First-principles data

At the r²SCAN level, AgMgZnF6 (space group C2/c) shows an electron effective mass m_e* at 20° from the (001) normal of 15 m₀ and an electron effective mass along the b axis of 19 m₀. At the GGA-PBEsol level, Mo6N (space group P-31m) shows a minimum optical phonon frequency ω_min at the Γ point (imaginary modes negative) of 111.8 1/cm. At the r²SCAN+rVV10 shifted to the HSE06 gap level, cuprous mercuric iodide (space group P-42m) shows a real part of the refractive index at 589 nm with the electric field perpendicular to c of 2.66 and a n_c(589 nm) of 2.75. Experiment gives Cu2HgI4 (I-42m) a refractive index of 2.168 (film, at 1064 nm). At the r²SCAN+rVV10 level, La2PtTe (space group R-3m) shows a V/N of 30.8 A^3/atom. At the r²SCAN+SOC level, C4H9N3O6 (space group P1) shows a SOC-induced valence-band spin splitting of 0.00 meV and a spin splitting Δ_CB of 0.00 meV. According to r²SCAN, Y4NiPd (space group C2/c) has an Y 4d orbital occupancy per atom of 2.0, a barycentre of the filled part of the Y 4d band referenced to the Fermi energy of -1.60 eV, a Ni 3d orbital occupancy per atom of 8.8, a barycentre of the filled part of the Ni 3d band referenced to the Fermi energy of -2.14 eV, a Pd 4d orbital occupancy per atom of 9.3 and a barycentre of the filled part of the Pd 4d band referenced to the Fermi energy of -3.63 eV. At the r²SCAN level, titanium (space group P6/mmm) shows an unscreened free-electron (Drude) plasma energy of 2.85 eV, a lowest bulk plasmon energy of 8.99 eV, an α_s (opaque sample) of 41 %, a VLT (10 nm film) of 17 %, a hyperbolic bandwidth of 0.00 eV and an absorptive part ε_2 of the interband dielectric function averaged from 800 to 2500 nm of 41. When Ti (P63/mmc) is measured, the plasma energy is 2.52 eV (Drude fit by eye to infrared optical constants). According to r²SCAN, the (102) surface of Al2SiTe (space group I-42d) has an E_surf of 0.77 J/m². According to r²SCAN with HSE06 band edges, zinc orthosilicate (space group I-42d) has a p-type doping limit above the VBM of 1.05 eV and an n-type doping limit (E_CBM − E_F) of -0.51 eV. According to r²SCAN, La4Cu3MoO12 (011) (space group P2_1/m) (outermost layer O, subsurface 2 O and La2MoO) has an E_surf of 0.94 J/m². According to r²SCAN, NbCd3 (space group Pm-3m) has an electron-phonon coupling constant λ of 0.157 and an electron mean free path λ (300 K) of 13.85 nm. At the HSE06 level, Ba2BiCuO6 (space group I4/mmm) shows a high-frequency dielectric constant of 7.95, an index of refraction of 2.82, a birefringence magnitude of 0.395, a below-gap reflectance of 0.227 and an α_el of 23.7 Å³ per formula unit.